First-principles data

When MnRh<sub>3</sub>IrGa<sub>3</sub> (Fd-3m) is calculated with r²SCAN, the bulk modulus is 215 GPa.

When ZnBe<sub>3</sub>Se<sub>4</sub> (I-42m) is calculated with r²SCAN, the bulk modulus is 76 GPa.

We ran r²SCAN on Y2ScMgN (P4/mmm) and found that its bulk modulus is 81 GPa.

When L12 trititanium aluminide is calculated with GGA-PBEsol, the bulk modulus is 120 GPa. Experiment gives Ti3Al (P63/mmc) a bulk modulus of 113 GPa.

We ran r²SCAN on HfZrCu<sub>2</sub> (P4mm) and found that its bulk modulus is 129 GPa.

When NaScS2 (P-3m1) is calculated with PET-OMat-S+D3(BJ) (machine-learned potential), the bulk modulus is 57 GPa.

When Rb3In2As2 (Immm) is calculated with r²SCAN+rVV10, the bulk modulus is 23 GPa.

We ran r²SCAN on CaLa<sub>4</sub>Pt<sub>4</sub> (I4/m) and found that its bulk modulus is 50 GPa.

We ran r²SCAN on Ta<sub>2</sub>Nb<sub>3</sub>Pt (Cmmm) and found that its bulk modulus is 208 GPa.

We ran MACE-MPA-0 (machine-learned potential) on La<sub>3</sub>GaO (P4/mmm) (remark: doubtful: it relaxed to a cell whose proportions differ from the given one's by over 8%) and found that its bulk modulus is 59 GPa.

We ran GGA-PBEsol on PtCuAl<sub>6</sub> (P4/mmm) and found that its bulk modulus is 118 GPa.

When BaCo<sub>8</sub>RuSi<sub>4</sub> (I4/mcm) is calculated with r²SCAN, the bulk modulus is 166 GPa.

When CrW<sub>2</sub>Se<sub>4</sub>S<sub>2</sub> (Pc) is calculated with r²SCAN+rVV10, the bulk modulus is 50 GPa.

We ran r²SCAN on 2H-CuGaO2 (P63/mmc) and found that its bulk modulus is 175 GPa. Experiment gives CuGaO2 (delafossite, R-3m) a bulk modulus of 202 GPa (powder).

We ran MACE-MPA-0+D3(BJ) (machine-learned potential) on Ta4Ir5Sb5 (I-4) and found that its bulk modulus is 179 GPa.

When Zr<sub>2</sub>Cu<sub>2</sub>GaAl (P-6m2) is calculated with GGA-PBEsol, the bulk modulus is 130 GPa.

We ran PBE0 on zircon-type bismuth vanadate and found that its bulk modulus is 123 GPa. As measured, BiVO4 (C2/c) has a bulk modulus of 150 GPa.

When Mg3Rh2Pt (P-3m1) is calculated with r²SCAN, the bulk modulus is 132 GPa.

When CaNi<sub>5</sub>Si<sub>3</sub> (Pnma) is calculated with r²SCAN, the bulk modulus is 159 GPa.

When siderite (iron carbonate) is calculated with revPBE+D3 (remark: D3 may have made this false), the bulk modulus is 114 GPa. Measurements on it find a bulk modulus of 117 GPa (calcite structure, powder, 300 K, high-pressure XRD).

When wurtzite manganese mononitride is calculated with r²SCAN, the bulk modulus is 146 GPa. In the lab, MnN (I4/mmm) shows a bulk modulus of 173 GPa (powder, X-ray diffraction in a diamond anvil cell).

We ran r²SCAN on Y2GaAl2 (C2/m) and found that its bulk modulus is 75 GPa.

We ran r²SCAN on Cu<sub>2</sub>CdSiS<sub>2</sub>Se<sub>2</sub> (C2) and found that its bulk modulus is 74 GPa.

When KLiSO4 (P63) is calculated with r²SCAN, the bulk modulus is 40 GPa.